{"compound": "Mn5ON4", "space_group": "Immm, No. 71", "method": "r²SCAN", "number of electrons in occupied 3d states per Mn atom": 5.2, "Mn 3d-band center vs. EF (occupied states) [eV]": -3.76, "number of electrons in occupied 2p states per O atom": 5.2, "O 2p-band center vs. EF (occupied states) [eV]": -5.89, "number of electrons in occupied 2p states per N atom": 4.4, "N 2p-band center vs. EF (occupied states) [eV]": -4.96}
{"compound": "Hf2TaMoSi2", "space_group": "Pmn2_1, No. 31", "method": "PBEsol", "calculated band-gap energy [eV]": 0.00}
{"compound": "In3Al3NP5", "space_group": "P3m1, No. 156", "system": "under 1.5 GPa pressure", "method": "GFN1-xTB (tight binding)", "lowest zone-center optical phonon frequency (negative if imaginary) [cm⁻¹]": 28.54}
{"compound": "Ba2InTeO6", "space_group": "Fm-3m, No. 225", "method": "r²SCAN", "optical absorption per unit volume of a small spherical particle in water between 400 and 700 nm [μm²/μm³]": 7.7, "optical absorption per unit volume of a small spherical particle in water between 700 and 1350 nm [μm²/μm³]": 27}
{"compound": "AgAlSe2", "space_group": "P3m1, No. 156", "system": "+0.5% [1-100] uniaxial strain", "measured": "unstrained AgAlSe2 (I-42d): band gap 2.55 eV", "method": "PBEsol", "calculated band-gap energy [eV]": 0.89}
{"compound": "ZrNi4Cu", "space_group": "F-43m", "method": "r²SCAN", "wavelength of the reflectance dip [nm]": 400, "dip reflectivity R_dip [%]": 48}
{"compound": "La5Cu4GaAl15", "space_group": "I4, No. 79", "method": "r²SCAN", "shear modulus μ [GPa]": 56, "modulus of elasticity in tension [GPa]": 137}
{"compound": "Ni5HfO4(BO3)2", "space_group": "Pnma, No. 62", "method": "HSE06", "magnitude of the largest Ni magnetic moment within atomic spheres [Bohr magnetons]": 1.71, "magnitude of the largest O magnetic moment within atomic spheres [Bohr magnetons]": 0.11}
{"compound": "NaYb(SO4)F", "space_group": "C2/c", "method": "HSE06", "calculated band-gap energy [eV]": 1.90}
{"compound": "Ta2B (001) grown on fcc Co (100)", "method": "r2SCAN+rVV10", "ideal work of separation [J/m²]": 5.81, "minimum interfacial distance [Å]": 2.15, "contact potential Vc [eV]": 0.88}
{"compound": "wurtzite AlN", "system": "C_N–Si_Al complex", "method": "r²SCAN", "association energy (C_N• + Si_Al• → (C_N-Si_Al)••, isolated defects minus complex) [eV]": -0.12, "association energy (C_N× + Si_Al• → (C_N-Si_Al)•, isolated defects minus complex) [eV]": 0.52, "association energy (C_N′ + Si_Al• → (C_N-Si_Al)×, isolated defects minus complex) [eV]": 1.26}
{"compound": "carlfriesite (CaTe3O8)", "measured": "density 5.699 g/cm³ (carlfriesite, calculated from cell, X-ray)", "method": "r²SCAN", "E_hull [meV/atom]": 0.0, "cohesive energy Ec [eV/atom]": 4.17, "calculated density [g/cc]": 5.65, "SOC-corrected formation energy [eV/atom]": -1.522}
{"compound": "Ni12IrGe3", "space_group": "P4/mmm, No. 123", "method": "r²SCAN", "Ni 3d partial density of states at the Fermi level per eV per Ni atom": 0.91, "Ir 5d partial density of states at the Fermi level per eV per Ir atom": 1.04, "Ge 4s partial density of states at the Fermi level per eV per Ge atom": 0.031, "Ge 4p partial density of states at the Fermi level per eV per Ge atom": 0.17}
{"compound": "CuHfF2", "space_group": "I-4", "method": "r²SCAN", "calculated density [g/cc]": 8.98, "E_hull (compound itself excluded from the hull) [meV/atom]": 108, "cohesive energy Ec [eV/atom]": 5.51, "total DOS at the Fermi energy [per eV per atom]": 0.22}
{"compound": "Ba2HoCu3O6", "space_group": "P4/mmm, No. 123", "method": "r2SCAN+U", "remark": "4f levels left out", "E_hull [meV/atom]": 0.0, "calculated density [g/cc]": 6.87, "total magnetic moment without the 4f contribution [μB per formula unit]": 0.00}
{"compound": "bixbyite Y2O3", "system": "C hopping between interstitial positions, charge state +4", "method": "HSE06", "remark": "this method missed its lab check", "ΔEm for three-dimensional migration [eV]": 2.13}
{"compound": "CaCN2 (01-12) grown on Ba2OTe (001)", "method": "r2SCAN+rVV10", "ideal work of separation [J/m²]": 0.400, "minimum interfacial distance [Å]": 3.14, "interface dipole potential [eV]": -0.111}
{"compound": "La4AgGa12", "space_group": "Im-3m", "method": "r²SCAN", "imaginary part of the interband dielectric function at 3 eV": 12, "imaginary part of the interband dielectric function at 5 eV": 7.4}
{"compound": "MgZr4Au5", "space_group": "P4/mmm, No. 123", "method": "r²SCAN", "net magnetic moment μ [Bohr magnetons per atom]": 0.00}
{"compound": "MgCdGe2P4", "space_group": "I-4", "method": "r²SCAN", "calculated density [g/cc]": 3.79, "E_hull (compound itself excluded from the hull) [meV/atom]": 0, "cohesive energy Ec [eV/atom]": 3.30}
{"compound": "Ti3TeS5", "space_group": "P3m1, No. 156", "method": "r2SCAN+rVV10", "shear modulus μ [GPa]": 26, "modulus of elasticity in tension [GPa]": 65}
{"compound": "Ba8Pt4Ag", "space_group": "Cm, No. 8", "method": "r²SCAN", "electric field gradient Vzz at Ag [×10²¹ V/m²]": -2.03, "Ag-site field-gradient asymmetry parameter": 0.44}
{"compound": "Ba3WO6", "space_group": "C2/m, No. 12", "method": "r²SCAN", "shear modulus μ [GPa]": 24.8, "modulus of elasticity in tension [GPa]": 68.8, "Poisson ratio": 0.39, "calculated density [g/cc]": 6.78, "K [GPa]": 99.7, "elastic anisotropy index Aᵁ": 6.8}
{"compound": "TaTeS", "space_group": "P-3m1", "method": "r2SCAN+D4", "shear modulus μ [GPa]": 22, "modulus of elasticity in tension [GPa]": 56}